{"compound": "K₂NbO₃(OH)", "space_group": "Cc", "method": "r2SCAN meta-GGA", "cell volume per atom [Å³ per atom]": 13.3}
{"compound": "LuCo₄In", "space_group": "F4̄3m", "method": "r2SCAN meta-GGA", "maximum on-site magnetic moment [Bohr magnetons]": 1.83, "magnetic polarization J [T]": 0.87, "spin polarization ratio at the Fermi energy (absolute value) [%]": 57, "experiment": "saturation moment per atom = 0.5717 μB (single crystal, 5 K, SQUID magnetometry)"}